Computed values

Q: What does r2SCAN give for MoTi2Ge6 (C222, orthorhombic) (+0.5% (001) biaxial strain)?
A: The lattice parameter along the a axis is 4.915 angstrom, the cell parameter along the b axis is 8.531 angstrom, the c lattice constant is 6.698 angstrom, the density is 7.420 g/cm³, the average nearest-neighbor distance ⟨dNN⟩ is 2.635 angstrom and the minimum distance from Mo to its nearest neighbors is 2.649 angstrom.

Q: What does r²SCAN+rVV10 give for AlBN2 (Pm, monoclinic) (+1% [100] uniaxial strain)?
A: The lattice parameter along the a axis is 3.158 angstrom, the cell parameter along the b axis is 2.781 angstrom, the c lattice constant is 4.431 angstrom, the density is 2.874 g/cm³, the average nearest-neighbor distance ⟨dNN⟩ is 1.528 angstrom and the minimum distance from N to its nearest neighbors is 1.369 angstrom.

Task: estimate the r2SCAN result for InGaAl2N4 (P3m1).
Answer: lattice parameter along the a axis 3.225 angstrom, c lattice constant 10.55 angstrom, density 5.146 g/cm³ and average nearest-neighbor distance ⟨dNN⟩ 1.930 angstrom

Task: estimate the PBEsol result for palladium(II) selenide (PdSe) (P42/mbc, tetragonal).
Answer: lattice parameter along the a axis 11.574 angstrom and c lattice constant 7.004 angstrom
Experiment gives it a = 11.565, c = 6.998 Å (153 K, diffraction).

Q: What does r²SCAN+rVV10 give for MoNbSeTe3 (P-6m2, hexagonal) (-2.25% [1-100] uniaxial strain)?
A: The lattice parameter along the a axis is 3.506 angstrom, the c lattice constant is 27.65 angstrom, the density is 7.237 g/cm³, the average nearest-neighbor distance ⟨dNN⟩ is 2.697 angstrom, the minimum distance from Nb to its nearest neighbors is 2.605 angstrom and the longest Nb bond length in the first coordination shell is 2.783 angstrom.

Task: estimate the r²SCAN+D3(BJ) result for C3H6N10Se3 (P1, triclinic) (at 2 GPa).
Answer: lattice parameter along the a axis 3.929 angstrom, cell parameter along the b axis 7.343 angstrom, c lattice constant 8.563 angstrom, density 2.913 g/cm³, average nearest-neighbor distance ⟨dNN⟩ 1.308 angstrom and mean distance between the Se site and its first-shell neighbors 1.911 angstrom

Task: estimate the HSE06+D3 result for FeB-type YNi (Pnma).
Answer: lattice parameter along the a axis 6.685 angstrom, cell parameter along the b axis 4.319 angstrom and c lattice constant 5.204 angstrom
Experiment gives it a = 7.156, b = 4.124, c = 5.515 Å (diffraction, on the paper's own axes).

Q: What does r²SCAN+rVV10 give for ordered Sn0.5Si0.5C3 (Amm2, orthorhombic) (+2% [010] uniaxial strain)?
A: The lattice parameter along the a axis is 2.528 angstrom, the cell parameter along the b axis is 7.457 angstrom, the c lattice constant is 13.45 angstrom, the density is 2.866 g/cm³, the average nearest-neighbor distance ⟨dNN⟩ is 1.543 angstrom and the minimum distance from Sn to its nearest neighbors is 2.216 angstrom.

Task: estimate the r2SCAN result for RuTe2 (Pa-3).
Answer: lattice parameter along the a axis 6.440 angstrom, density 8.861 g/cm³, average nearest-neighbor distance ⟨dNN⟩ 2.667 angstrom, minimum distance from Te to its nearest neighbors 2.667 angstrom and longest Te bond length in the first coordination shell 2.826 angstrom
As measured, it has a = 6.37 Å (C2 (pyrite type), diffraction) and a density of 9.066 g/cm³ (pyrite).

Q: What does PBEsol give for Sn2Cu2Y (P4/nmm, tetragonal)?
A: The lattice parameter along the a axis is 4.308 angstrom, the c lattice constant is 10.65 angstrom, the density is 7.619 g/cm³ and the average nearest-neighbor distance ⟨dNN⟩ is 2.670 angstrom.

Q: What does r²SCAN+D3(BJ) give for AgPS4 (P-1, triclinic)?
A: The lattice parameter along the a axis is 5.817 angstrom, the cell parameter along the b axis is 6.909 angstrom and the c lattice constant is 7.728 angstrom.

Task: estimate the r2SCAN result for WHfSi (Pnma, orthorhombic).
Answer: lattice parameter along the a axis 6.908 angstrom, cell parameter along the b axis 3.500 angstrom, c lattice constant 8.151 angstrom, density 13.16 g/cm³, average nearest-neighbor distance ⟨dNN⟩ 2.579 angstrom and average distance d_avg from W to the 6 nearest atoms 2.624 angstrom

Q: What does r2SCAN give for Hg6MgSe5Te2 (R3m, rhombohedral)?
A: The lattice parameter along the a axis is 4.442 angstrom, the c lattice constant is 75.85 angstrom, the density is 7.217 g/cm³ and the average nearest-neighbor distance ⟨dNN⟩ is 2.689 angstrom.

Q: What does r2SCAN give for ordered Ga0.8Al0.2P0.6Sb0.4 (Cm, monoclinic)?
A: The lattice parameter along the a axis is 13.44 angstrom, the cell parameter along the b axis is 4.047 angstrom and the c lattice constant is 9.895 angstrom.

Task: estimate the r²SCAN0 result for Magnéli phase W10O29.
Answer: lattice parameter along the a axis 11.969 angstrom, cell parameter along the b axis 3.747 angstrom, c lattice constant 23.575 angstrom and β 94.18 degrees
Experiment gives it a = 12.08, b = 3.782, c = 23.62 Å (polycrystal, powder X-ray diffraction, on the paper's own axes).

Task: estimate the r2SCAN result for indium at the silver position in Ga9Ag2Mg3 (C2/m, monoclinic) (1 out of 4).
Answer: lattice parameter along the a axis 12.98 angstrom, cell parameter along the b axis 9.972 angstrom, c lattice constant 4.233 angstrom, average distance from the dopant site to its 11 nearest neighbors 2.951 angstrom and volumetric strain based on volume per atom 2.976 %

Q: What does HSE06 give for Mg2Pb3S3Se2 (R-3m) (-1% biaxial strain in the (10-10) plane)?
A: The lattice parameter along the a axis is 4.072 angstrom, the c lattice constant is 50.14 angstrom, the density is 6.457 g/cm³, the average nearest-neighbor distance ⟨dNN⟩ is 2.799 angstrom, the minimum distance from S to its nearest neighbors is 2.685 angstrom and the longest S bond length in the first coordination shell is 2.972 angstrom.

Q: What does r2SCAN give for Cu3AsS4 (P-43m, cubic) (+2% (111) biaxial strain)?
A: The lattice parameter along the a axis is 5.304 angstrom, the density is 4.387 g/cm³, the average nearest-neighbor distance ⟨dNN⟩ is 2.279 angstrom, the minimum distance from S to its nearest neighbors is 2.276 angstrom, the longest S bond length in the first coordination shell is 2.336 angstrom and the strain component in the direction normal to (111) is -1.489 %.
Experimentally, unstrained Cu3AsS4 (enargite, Pmn21) has a density of 4.4 g/cm³ (mineral, specific gravity).

Task: estimate the r2SCAN result for Pt substituting for Ni in Mg2Ni3B (R-3m) (1 in 12).
Answer: lattice parameter along the a axis 4.873 angstrom, c lattice constant 10.27 angstrom, average distance from the dopant site to its 12 nearest neighbors 2.580 angstrom and volumetric strain based on volume per atom 2.404 %

Task: estimate the r2SCAN result for vanadium at the titanium position in CoTiSi (P-62m, hexagonal) (1 out of 9).
Answer: lattice parameter along the a axis 5.998 angstrom, c lattice constant 3.664 angstrom, average distance from the dopant site to its 15 nearest neighbors 2.786 angstrom and volumetric strain based on volume per atom -0.433 %

Task: estimate the HSE06 result for silver zinc tin sulfide (Ag2ZnSnS4) (I-42m, tetragonal).
Answer: lattice parameter along the a axis 5.510 angstrom, c lattice constant 12.21 angstrom, density 4.728 g/cm³, average nearest-neighbor distance ⟨dNN⟩ 2.425 angstrom, minimum distance from Sn to its nearest neighbors 2.414 angstrom and longest Sn bond length in the first coordination shell 2.414 angstrom
Experiment gives Ag2ZnSnS4 (I-42m) a = 5.786, c = 10.829 Å (pirquitasite, stannite type). Experiment gives Ag2ZnSnS4 (pirquitasite, I-4) a density of 4.822 g/cm³ (calculated from X-ray cell, X-ray diffraction).

Task: estimate the r2SCAN result for PdNiSc2 (P4/mmm, tetragonal) (remark: doubtful: the k-mesh, or the interpolation on it, may be too coarse).
Answer: lattice parameter along the a axis 3.253 angstrom and c lattice constant 25.40 angstrom

Q: What does r2SCAN give for indium at the molybdenum position in filled beta-Mn-type Pt2Mo3N (1 out of 12)?
A: The lattice parameter along the a axis is 6.898 angstrom, the average distance from the dopant site to its 2 nearest neighbors is 2.472 angstrom and the volumetric strain based on volume per atom is 1.907 %.

Q: What does r2SCAN give for pyrite-type magnesium fluoride (at 8 GPa)?
A: The lattice parameter along the a axis is 4.823 angstrom, the density is 3.689 g/cm³, the average nearest-neighbor distance ⟨dNN⟩ is 1.970 angstrom, the minimum distance from Mg to its nearest neighbors is 1.970 angstrom, the longest Mg bond length in the first coordination shell is 1.970 angstrom and the volume change is -5.688 %.
In the lab, MgF2 (P42/mnm) at ambient pressure shows a density of 3.18 g/cm³ (Irtran-1).

Q: What does r2SCAN give for CuCdAlTe3 (Cm)?
A: The lattice parameter along the a axis is 14.52 angstrom, the cell parameter along the b axis is 4.367 angstrom, the c lattice constant is 6.240 angstrom, the density is 5.438 g/cm³, the average nearest-neighbor distance ⟨dNN⟩ is 2.626 angstrom and the angle between the a and c axes of the conventional cell is 115.3 degrees.

Q: What does r2SCAN give for iodine at the tellurium position in cadmium telluride (CdTe) (P42/mnm, tetragonal) (1 out of 16)?
A: The lattice parameter along the a axis is 8.055 angstrom, the c lattice constant is 4.659 angstrom, the average distance from the dopant site to its 4 nearest neighbors is 3.106 angstrom and the volumetric strain based on volume per atom is 1.792 %.

Q: What does r2SCAN give for oxygen at the sulfur position (site 1 of 3) in CdAg2SiS4 (Pmn21, orthorhombic) (1 out of 16)?
A: The lattice parameter along the a axis is 7.604 angstrom, the cell parameter along the b axis is 6.978 angstrom, the c lattice constant is 6.541 angstrom, the ⟨dNN⟩ at the dopant site is 1.623 angstrom and the volumetric strain based on volume per atom is -2.504 %.

Q: What does r2SCAN give for YSc2Al2N5 (R3m) (-2% biaxial strain in the (0001) plane)?
A: The lattice parameter along the a axis is 3.063 angstrom, the c lattice constant is 38.54 angstrom, the density is 4.816 g/cm³, the average nearest-neighbor distance ⟨dNN⟩ is 2.163 angstrom, the minimum distance from Al to its nearest neighbors is 2.086 angstrom and the longest Al bond length in the first coordination shell is 2.116 angstrom.

Task: estimate the r2SCAN result for CuGeSbTe (R3m, rhombohedral).
Answer: lattice parameter along the a axis 4.254 angstrom, c lattice constant 20.82 angstrom, density 5.887 g/cm³, average nearest-neighbor distance ⟨dNN⟩ 2.560 angstrom, minimum distance from Cu to its nearest neighbors 2.536 angstrom and longest Cu bond length in the first coordination shell 2.553 angstrom

Q: What does r2SCAN give for S substituting for P in SrCuP (P63/mmc) (1 in 8)?
A: The lattice parameter along the a axis is 4.084 angstrom, the c lattice constant is 8.613 angstrom, the average distance from the dopant site to its 3 nearest neighbors is 2.493 angstrom and the volumetric strain based on volume per atom is 0.058 %.

Q: What does r2SCAN give for NiAuPt2Sc4 (R-3m, rhombohedral) (at 8 GPa)?
A: The lattice parameter along the a axis is 4.557 angstrom, the c lattice constant is 22.41 angstrom, the density is 10.20 g/cm³, the average nearest-neighbor distance ⟨dNN⟩ is 2.716 angstrom and the average distance from the Au site to its 8 nearest neighbors is 2.833 angstrom.

Q: What does r²SCAN+D3(BJ) give for tantalum disulfide (TaS2) (R-3m, rhombohedral)?
A: The lattice parameter along the a axis is 3.362 angstrom, the c lattice constant is 18.13 angstrom, the density is 6.878 g/cm³, the average nearest-neighbor distance ⟨dNN⟩ is 2.464 angstrom, the minimum distance from Ta to its nearest neighbors is 2.464 angstrom and the longest Ta bond length in the first coordination shell is 2.464 angstrom.
Measurements on TaS2 (phase not stated) find a density of 6.86 g/cm³.